Simulation summary

With r2SCAN, we obtain for CeRh2B2C in I4/mmm an E_above_hull of 0.0 meV per atom, an E<sub>coh</sub> per atom of 6.50 eV per atom, a DOS at E<sub>F</sub> of 0.33 per eV per atom, a γ<sub>bare</sub> of 4.74 mJ/(mol K²) and a crystallographic density D<sub>x</sub> of 8.39 g cm⁻³. When it is measured, the Sommerfeld coefficient is 75 mJ/(mol K²) (from the heat capacity).

Calculations on FeZn2Al6 in P-62m with PBEsol+DMFT yield a Sommerfeld coefficient γ of 11.808 mJ/(mol K²).

Calculations on CuAsS in Pmn21 (on the lattice of NiAsS) with PBEsol+DMFT yield a Sommerfeld coefficient γ of 2.481 mJ/(mol K²).

With r²SCAN, harmonic, we obtain for orthorhombic Th<sub>2</sub>Ga<sub>4</sub>Al<sub>3</sub> in Cmce (element: Al) a ratio of the frequencies just above and just below the lowest phonon gap in r2SCAN (1 for a gapless spectrum) of 1.1, a zero-point energy (ZPE) calculated with r2SCAN of 29.7 meV per atom, a r2SCAN vibrational entropy at 298 K of 315.9 J/(mol K), a r2SCAN Al-projected mean phonon frequency ⟨ω⟩ of 229 cm-1, a mean force constant of Al (r2SCAN) of 92 N/m and a one-dimensional root-mean-square displacement of aluminum at 0 K from r2SCAN of 0.0568 Å.

Calculations on triclinic Ca<sub>2</sub>TiSnSi<sub>2</sub>O<sub>10</sub> in P-1 (element: Ca) with r²SCAN, harmonic, at constant volume yield a C<sub>V</sub>(298 K) from r2SCAN harmonic phonons of 278 J/(mol K).

Calculations on tetragonal Zr<sub>4</sub>VN<sub>4</sub> in I4/m with r2SCAN yield an E_above_hull of 100 meV per atom, an E<sub>coh</sub> per atom of 6.81 eV per atom, a DOS at E<sub>F</sub> of 0.18 per eV per atom, a γ<sub>bare</sub> of 3.78 mJ/(mol K²) and a crystallographic density D<sub>x</sub> of 6.84 g cm⁻³.

Calculations on NdRh3B2 in P6/mmm, #191 with r2SCAN yield an E_above_hull of 13 meV per atom, a DOS at E<sub>F</sub> of 0.46 per eV per atom, a γ<sub>bare</sub> of 6.54 mJ/(mol K²) and a crystallographic density D<sub>x</sub> of 9.78 g cm⁻³.

Calculations on monoclinic TiMoReS<sub>6</sub> in Cm (at 4.5 GPa) with PBEsol+DMFT yield a Sommerfeld coefficient γ of 4.689 mJ/(mol K²).

Calculations on Mg2MoN3 in C2/c with PBEsol+DMFT yield a Sommerfeld coefficient γ of 1.446 mJ/(mol K²).

Calculations on monoclinic Mg<sub>2</sub>VPd<sub>8</sub> in C2/m with r2SCAN yield an E_above_hull of 48 meV per atom, an E<sub>coh</sub> per atom of 4.12 eV per atom, a DOS at E<sub>F</sub> of 0.55 per eV per atom, a γ<sub>bare</sub> of 14.3 mJ/(mol K²) and a crystallographic density D<sub>x</sub> of 9.52 g cm⁻³.

With r2SCAN, we obtain for monoclinic CoCr<sub>2</sub>Se<sub>3</sub>S in Cm a constant-volume heat capacity (Cv, 50 K) of 39.2 J/(mol K), a constant-volume heat capacity (Cv, 100 K) of 100.1 J/(mol K), a constant-volume heat capacity (Cv, 200 K) of 147.7 J/(mol K), a constant-volume heat capacity (Cv, 298 K) of 161.7 J/(mol K), a constant-volume heat capacity (Cv, 600 K) of 171.5 J/(mol K) and a constant-volume heat capacity (Cv, 1000 K) of 173.6 J/(mol K).

With r2SCAN, we obtain for monoclinic YMg<sub>14</sub>Zr in Pm an E_above_hull of 34 meV per atom, an E<sub>coh</sub> per atom of 2.10 eV per atom, a DOS at E<sub>F</sub> of 0.40 per eV per atom, a γ<sub>bare</sub> of 15.2 mJ/(mol K²) and a crystallographic density D<sub>x</sub> of 2.32 g cm⁻³.